[r²SCAN+rVV10] non-crystalline Ge₂₄As₁₄Sb₆Te₅₆ (remark: a learned potential made the glass): density = 5.345 g/cm³, Young's modulus = 22.262 GPa, mean coordination = 2.720, mean bond length = 2.663 Å, formation energy = 0.055 eV/atom
[r²SCAN+D3(BJ)] Pt2Se3Te in Pm, sheet, 1 layer: cleavage energy = 0.45 J/m2
[r2SCAN meta-GGA] SrCaO2 in P4/mmm: energy above hull = 54 meV/atom, cohesive energy = 5.43 eV/atom, density = 4.25 g/cm³
[r2SCAN meta-GGA] PtGaCrO6 in P42nm, at 600 K (remark: metallic, and in good metals electrons carry most of the heat; the lattice part leaves out scattering by electrons, so may be too high): lattice thermal conductivity (a) = 8.7 W/(m K), lattice thermal conductivity (b) = 8.7 W/(m K), lattice thermal conductivity (c) = 11 W/(m K)
[PET-OMat-S (machine-learned potential)] Hf₂GaN in P6₃/mmc, hexagonal, uniaxially strained by +1.5% along [1-100]: lowest optical phonon at the zone centre (negative if imaginary) = 54.84 cm⁻¹
[r2SCAN meta-GGA] SbFeO3 in Pnma (remark: not the ground state): volume = 11.8 Å³/atom
[r²SCAN+rVV10 shifted to the HSE06 gap] Y₆CoBr₁₀ in P-1, triclinic: refractive index at 589 nm (at 41° from b) = 1.99, refractive index at 589 nm (at 33° from c) = 2.25, refractive index at 589 nm (at 53° from b) = 2.32
[r2SCAN meta-GGA] Cs₂BiVO₄(O₂) in P2₁2₁2₁, orthorhombic: volume = 21.4 Å³/atom
[r²SCAN+rVV10 with HSE06 band edges] Janus SnSeS, N_S: emission width at 300 K (hole capture at charge -1) = 0.38 eV
[DFT (PBEsol)] MnCoP in P-62m, hexagonal: volume = 10.8 Å³/atom; vs lab value: MnCoP (Pnma): volume 11.68 Å³/atom (diffraction)
[r²SCAN with HSE06 band edges] Ge3N4 in P31c: p type limit above valence band = 0.81 eV, n type limit below conduction band = -0.26 eV
[r²SCAN+rVV10] Mg₄Te₃Se in P-4m2, tetragonal: calculated band gap = 2.76 eV
[HSE06 hybrid DFT] In₃Ga₅O₁₂ in Ia-3d, cubic: calculated band gap = 3.41 eV
[r²SCAN+rVV10] chalcopyrite CuAlSe2 in I-42d: shear modulus = 31 GPa, Young's modulus = 82 GPa
[r²SCAN+rVV10] Ag2CuPTe4 in I-4: density = 6.04 g/cm³
[HSE06 hybrid DFT] SrIn₁₂O₁₉ in P6₃/mmc, hexagonal: calculated least direct gap = 1.88 eV, calculated band gap with spin-orbit coupling = 1.84 eV
[HSE06 hybrid DFT] MgAuO2 in P-1: calculated band gap = 2.00 eV
[r²SCAN with spin–orbit coupling] cobalt phosphoselenide in Pbca, orthorhombic, hole-type charge carriers (remark: The undoped crystal's own electrons and holes change the coefficient by 10 μV/K or more up to 10¹⁹ per cm³ at 900 K, and the second set's often at heavier doping and lower temperature too. Those values hang on the gap, and on giving electrons and holes the same relaxation time. r2SCAN usually makes a gap too narrow): Seebeck coefficient at 900 K (doping 1e+18 per cm³) = 206 μV/K, Seebeck coefficient at 900 K (doping 1e+19 per cm³) = 483 μV/K, Seebeck coefficient at 900 K (doping 1e+20 per cm³) = 316 μV/K, Seebeck coefficient at 900 K (doping 1e+21 per cm³) = 142 μV/K
[MACE-MPA-0 (machine-learned potential)] Ba₂In₅Al₃ in P-4m2, tetragonal, biaxially strained by -0.75% in the (001) plane: energy relative to the unstrained cell = 0.510 meV/atom, mean in-plane stress, positive in tension = -0.401 GPa
[r2SCAN meta-GGA] Ti₄CuInN₂ in P-6m2, hexagonal: resistivity times mean free path along worst axis = 30.3 ×10⁻¹⁶ Ω m²
[r²SCAN+rVV10] CsLi3Np2S6 in C2/m: electron mass (along b) = 5.0 m_e, electron mass (along a) = 14 m_e
[r2SCAN meta-GGA] UFeAl₂ in Cmcm, orthorhombic: density = 8.49 g/cm³, energy above competing phases = -11 meV/atom, cohesive energy = 4.60 eV/atom, states at Fermi level = 0.51 per eV per atom
[PBEsol+DMFT] ZrV2SnSe8 in C2, sheet, 2 layers: largest lasting moment of a d shell in the paramagnet = 1.089 μB, largest instantaneous moment of a d shell = 2.021 μB, mass enhancement of the quasiparticles = 1.876
[PET-OMat-S (machine-learned potential)] Ge5SSe2Te2 in R3m, -1% biaxial strain in the (0001) plane (remark: without LO-TO splitting): highest zone-center phonon frequency = 243 cm-1
[r2SCAN meta-GGA] CaLa₄Ag₅ in P4/mmm, tetragonal: mean Bader basin volume (Ca) = 15.6 Å³, mean Bader basin volume (La) = 24.9 Å³, mean Bader basin volume (Ag) = 31.6 Å³
[r2SCAN meta-GGA] Hg2CuTi-type Cr₂CoGa: largest atomic moment = 2.90 μB, magnetisation = 0.03 T, size of the spin polarisation at Fermi level = 76 %, lead of parallel spins over the best other order = -294 meV per magnetic atom; vs lab value: Cr2CoGa (phase not stated): saturation magnetisation 0.0528 T (possibly incomplete atomic order)
[MACE-MPA-0 (machine-learned potential)] VSeSN₃Cl₂ in P-1, triclinic (remark: doubtful: it includes the strain energy of another functional's geometry): formation energy = -0.23 eV/atom
[r2SCAN meta-GGA] LaWGe3 in P63/mmc: interband ε2 (3 eV) = 23, interband ε2 (5 eV) = 12
[r²SCAN+rVV10] CsScGeS₃ in P2₁/m, monoclinic: rms displacement at 298 K (Ge, a) = 0.124 Å, rms displacement at 298 K (Ge, b) = 0.109 Å, rms displacement at 298 K (Ge, c) = 0.110 Å, rms displacement at 298 K (S, a) = 0.107 Å, rms displacement at 298 K (S, b) = 0.095 Å, rms displacement at 298 K (S, c) = 0.105 Å
[r2SCAN meta-GGA] Sc₂MgZrAs₄ in I4/mmm, tetragonal: bulk modulus = 90 GPa
[r²SCAN+rVV10] LaSnTe3 in C2/m: elastic constant (C46) = 0.2 GPa
[rSCAN] B2 RhGa in Pm-3m: volume = 13.5 Å³/atom; vs lab value: volume 13.55 Å³/atom (diffraction)